We ran HSE06+BSE on K2NiH4 [I4/mmm, #139] (sheared by +2.25% between the [001] and [100] axes) and found that its energy of the first bright exciton is 1.717 eV.

When SiO2 [C2221] is calculated with r²SCAN, the rigidity modulus is 28.4 GPa, the Young's modulus of elasticity is 58.2 GPa, the transverse contraction ratio is 0.02, the density is 2.23 g cm⁻³, the B is 18.5 GPa and the universal anisotropy index (5G_V/G_R + K_V/K_R − 6) is 1.1. Experiment gives SiO2 (C2221) a density of 2.26 g/cm³ (α-tridymite). Experiment gives SiO2 (P3221) a shear modulus of 44.1 GPa (single crystal, Hill average of measured single-crystal constants). Experiment gives SiO2 (amorphous) a Poisson's ratio of 0.17 (glass). Experiment gives SiO2 (amorphous, vitreous silica) a Young's modulus of 72 GPa. Experiment gives SiO2 (rutile-type (stishovite), P42/mnm) a bulk modulus of 309.9 GPa (300 K, X-ray diffraction in diamond anvil cell).

When ordered CdS0.25Se0.25Te0.5 [R3m, #160] is calculated with MACE-MPA-0 (machine-learned potential), the lowest zone-center optical phonon frequency (negative if imaginary) is 23.20 cm^-1.

We ran GGA-PBEsol on KLi2As [R3m, #160] (remark: doubtful) and found that its average κ_L at 300 K is 2.716 W/(m·K), its κ_L along the c axis at 300 K is 1.702 W/(m·K) and its average lattice thermal conductivity of the isotopically pure crystal at 300 K is 2.735 W/(m·K).

When K4HgP2 [R-3m, #166] is calculated with r2SCAN and r2SCAN+rVV10, the ω_LO,max is 365 cm^-1.

When Y3Fe5O12 garnet is calculated with r2SCANh, the total magnetic moment per atom is 0.25 Bohr magnetons per atom. Experimentally, it has a saturation moment per atom of 0.25 μB (garnet, single crystal, 5.5 K, vibrating sample magnetometry).

When Ca3Mg5F16(411) [P2/c, #13] is calculated with r2SCAN+rVV10, the E_surf is 0.74 J/m^2.

We ran r²SCAN on Y2MoCoSi2C [Cm, #8] (remark: metallic, and in good metals electrons carry most of the heat) and found that its Pugh's ductility index (B/G) is 2.01, its longitudinal wave velocity is 6.07 km/s, its v_t is 3.32 km/s, its average sound velocity is 3.70 km/s, its θ_Debye is 433 K and its minimum lattice thermal conductivity is 1.1 W/(m·K).

When KAgPuSe3 [Cmcm] is calculated with r2SCAN+rVV10 shifted to the HSE06 gap, the calculated onset–gap separation (E_onset − E_gap) is 0.32 eV, the E_onset (direct absorption, α = 10/μm) is 1.47 eV, the direct-transition absorption coefficient α(589 nm) is 24 per μm and the ideal solar cell efficiency η (thickness L = 0.5 μm, direct absorption) is 22.4 %.

When NaLa2NpO6 [P21/c] is calculated with r2SCAN+U, the lanthanum 5d occupation number per atom is 1.1, the occupied La 5d band center relative to the valence band maximum is -3.33 eV, the lanthanum 4f occupation number per atom is 0.2, the occupied La 4f band center relative to the valence band maximum is -2.57 eV, the neptunium 6d occupation number per atom is 1.5 and the occupied Np 6d band center relative to the valence band maximum is -3.93 eV.

We ran r2SCAN + spin-orbit coupling on holes in HfSnO4 [Cmmm, #65] and found that its thermoelectric power (TEP) at 900 K with doping of 1e+18 per cubic centimetre is 723 μV K⁻¹, its thermoelectric power (TEP) at 900 K with doping of 1e+19 per cubic centimetre is 525 μV K⁻¹, its thermoelectric power (TEP) at 900 K with doping of 1e+20 per cubic centimetre is 329 μV K⁻¹ and its thermoelectric power (TEP) at 900 K with doping of 1e+21 per cubic centimetre is 155 μV K⁻¹.

When cubic BaZrO3 (ε_biax = -2% in the (110) plane) is calculated with GGA-PBEsol (remark: doubtful: two programs disagree under PBEsol), the static dielectric constant ε_0 is 82.7. Experiment gives unstrained BaZrO3 (Pm-3m) a static permittivity of 43 (ceramic, at 1 MHz).

When AgPb2US5 [Cmc21, #36] is calculated with r2SCAN+rVV10, the electron effective mass m* is 11.00 m_e.

We ran PET-OMat-S (machine-learned potential) on Ga2GeTe [I-42d, #122] (ε_biax = +2% in the (001) plane) (remark: without LO-TO splitting) and found that its top zone-centre optical mode is 262 cm^-1.

When TiMo4S8 [F-43m, #216] is calculated with r²SCAN, the E_f is -1.00 eV atom⁻¹.

We ran HSE on ordered Mg0.2Cd0.2Zn0.6Te [R3m, #160] and found that its lowest zone-center optical phonon frequency (negative if imaginary) is 24.76 cm^-1.

When GeP2(010) [Pbam, #55] (top layer P, then P and P) is calculated with r2SCAN+rVV10, the calculated E_gap at the surface is 1.19 eV.

When AuAl3In2Se8 [P-4] is calculated with GGA-PBEsol, the absorption index k at 193 nm is 2.240.

We ran r²SCAN on LaScZn2 [Fm-3m] (remark: doubtful) and found that its electron-phonon coupling constant λ is 1.250 and its electron mean free path λ (300 K) is 1.467 nm.

We ran r²SCAN on Mo substituting for Ni at the NiGe(001)/Ge(001) interface (1.03 x 10^14 cm^-2) (remark: the contact is strongly strained; an idealized interface; this method failed its lab check) and found that its energy on the substitutional site in the interior of Ge relative to the main interface site is 2.50 eV, its total energy with the impurity replacing Ni in the fourth atomic layer of NiGe minus that with it at the main interface site is 0.18 eV, its energy on the Ni site in the fifth atomic layer of NiGe relative to the main interface site is 0.00 eV and its E_rel (Ni site, NiGe interior, main interface site = 0) is 0.62 eV.

When ZrTlAl2 [P4/mmm, #123] is calculated with r2SCAN+rVV10 (remark: doubtful: it includes the strain energy of another functional's geometry), the E_f is -0.18 eV atom⁻¹.

When CuVF6 [P-1, #2] (temp. 300 K) is calculated with r²SCAN, the ω at 50% κ_ph accumulation is 66 cm^-1 and the ω at 90% κ_ph accumulation is 325 cm^-1.

When C7H13NO2S2 [P21, #4] is calculated with r2SCAN+rVV10, the electron effective mass m* is 5.90 m_e.

We ran PBEsol+DMFT at 600 K with a fixed double counting on TiPd2Zn [Fm-3m, #225] (double counting: fixed, bands: pbesol, kelvin: 600) and found that its magnetic-ion contribution to the states at the poorer edge of the DMFT gap (0 if there is no gap or a wide band sets it) is 0.00 %.

We ran r2SCAN+rVV10 on ordered Ge0.75Si0.25 [P-4m2, #115] and found that its bulk modulus K is 80 GPa.

When scheelite-type CaMoO4 [I41/a] is calculated with r2SCAN+D4, the calculated smallest direct gap is 3.80 eV. As measured, CaMoO4 (I41/a) has a band gap of 4.76 eV (single crystal, optical absorption edge).

We ran r²SCAN on AgGa4Al3 [C2/m, #12] and found that its mean density of states in a window of roughly ±0.2 eV centred on E_F is 0.372 states/eV per atom.

When PbPdPaSe3 [P21/m] is calculated with r2SCAN+rVV10, the m*_DOS,h is 12 m_e, the N_v at 300 K is 1.1e+21 cm⁻³ and the E(VB) − E(VB−1) in the spin channel of the valence-band maximum is 0.01 eV.

We ran r²SCAN on K3Cr2VSe6 [C2/m, #12] and found that its volume magnetization μ_0M is 0.33 T.

We ran r²SCAN on BaLaPd4Si4 [P4/mmm] and found that its average volume per atom is 19.7 Å3/atom.

When ZrWCoSi2 [I-4m2, #119] (ε_biax = -1.5% in the (110) plane) is calculated with HSE (remark: without LO-TO splitting), the top zone-centre optical mode is 543 cm^-1.

When ordered Mg0.5Cd0.25Zn0.25O [R-3m, #166] (+3% [0001] uniaxial strain) is calculated with r²SCAN, the average volume per atom is 10.5 Å3/atom.